First-principles data

pyrite-type PtP₂ by DFT-r2SCAN -> average atomic volume at 300 K 15.75 A^3/atom, crystal density (300 K) 9.03 g/cm³, bulk modulus without zero-point or thermal effects 192 GPa, bulk modulus B at 0 K 188 GPa, bulk modulus B at 300 K 186 GPa, C_p(300 K) 62.1 J/(mol K); vs experiment: volume 15.40 Å³/atom (diffraction), density 9.01 g/cm³ (298 K)